Simulation summary

rhombohedral Bi₂MnTe₄ in R-3m, No. 166 was studied in revPBE+D3 (remark: D3 may have made this false), where its isotropic shear modulus equals 25.0 GPa, its isotropic modulus of elasticity E equals 63.0 GPa, its isotropic Poisson ratio ν equals 0.261, its elastic constant C11 equals 78.2 GPa, its elastic constant C12 equals 23.0 GPa and its elastic constant C13 equals 33.0 GPa.
Within vdW-DF2, orthorhombic Mg₁₀Si₃O₁₄(OH)₄ in Pnn2, No. 34 is found to have an isotropic shear modulus of 85.5 GPa, an isotropic modulus of elasticity E of 211 GPa, an isotropic Poisson ratio ν of 0.234, an elastic constant C11 of 244 GPa, an elastic constant C12 of 55.5 GPa and an elastic constant C13 of 86.2 GPa. Experiment gives Mg10Si3O14(OH)4 (superhydrous B, Pnnm) a shear modulus of 96.99 GPa (Hill average of single-crystal elastic constants) and a Poisson's ratio of 0.24 (Hill average of single-crystal elastic constants).
Within LAK, antifluorite Li₂O is found to have an isotropic shear modulus of 73.3 GPa, an isotropic modulus of elasticity E of 173 GPa, an elastic constant C11 of 223 GPa, an elastic constant C12 of 22.0 GPa and an elastic constant C13 of 22.0 GPa. As measured, it has a Young's modulus of 140 GPa (ceramic), a C11 of 202 GPa (300 K, inelastic neutron scattering) and a C12 of 21.5 GPa (300 K, inelastic neutron scattering).
scheelite-type PbWO4 in I41/a was studied in optB86b-vdW, where its isotropic shear modulus equals 26.4 GPa, its isotropic modulus of elasticity E equals 70.7 GPa, its isotropic Poisson ratio ν equals 0.339, its elastic constant C11 equals 112 GPa, its elastic constant C12 equals 69.7 GPa and its elastic constant C13 equals 52.3 GPa.